Calculated properties

r2SCAN predicts that C15 ScNi2 (at 2.5 GPa) has a unit-cell edge length a of 6.819 angstrom, a D_calc of 6.801 g/cm³, a ⟨dNN⟩ of 2.550 angstrom, a shortest Ni nearest-neighbour distance of 2.411 angstrom, a longest Ni bond length in the first coordination shell of 2.411 angstrom and a change in cell volume of -1.562 %. In the lab, ScNi2 (Fd-3m) at ambient pressure shows a = 6.906 Å (diffraction).
r2SCAN gives HfTa2N [P4/nmm] a real part of the dielectric constant at a wavelength of 633 nm of -8.3 and an imaginary part of the dielectric constant at a wavelength of 633 nm of 14.
r2SCAN predicts that La2Pt2In [Cmmm, no. 65] (remark: metallic, and in good metals electrons carry most of the heat) has a ratio of bulk modulus to shear modulus of 2.78, a longitudinal sound velocity of 3.41 km s⁻¹, a vt of 1.68 km s⁻¹, an average sound velocity of 1.89 km s⁻¹, a Debye temperature θD of 191 K and a κ_min of 0.43 W m⁻¹ K⁻¹.
r2SCAN gives Sr2Cu2ZrS5 [C2/m, no. 12] (at 300 K) a lattice thermal conductivity κL in the a direction of 1.4 W m⁻¹ K⁻¹, a lattice contribution to the b-axis thermal conductivity of 3.0 W m⁻¹ K⁻¹ and a lattice thermal conductivity κl in the c direction of 1.2 W m⁻¹ K⁻¹.